Calculated properties

r2SCAN+D3(BJ) run on C10H24Cu2N4O8 (space group P-1), P = 4 GPa (remark: not the ground state) finished: cell length a = 5.805 Å, mass per unit volume = 2.181 g/cm³, mean nearest-neighbour (NN) spacing = 1.177 Å, shortest O–X distance (X in the first shell) = 1.225 Å, maximum first-shell bond length around oxygen = 1.415 Å, change in cell volume = -12.96 %
revPBE+D3 run on half-Heusler niobium iron antimonide finished: cell length a = 5.866 Å; vs experiment: a = 5.95 Å (half-Heusler, ceramic)
r2SCAN run on Sn2Si4CGe5 (space group R3), Sb atom occupying a Sn lattice site (next to 4 Ge), 25% Sb-doped finished: cell length a = 6.722 Å, unit-cell parameter c = 19.54 Å, average distance from the impurity site to the 4 nearest atoms = 2.564 Å, relative change in volume per atom = 0.394 %
r2SCAN run on CoPd2Ni9 (space group P4/mmm) finished: cell length a = 3.593 Å, unit-cell parameter c = 10.59 Å, mass per unit volume = 9.720 g/cm³, mean nearest-neighbour (NN) spacing = 2.489 Å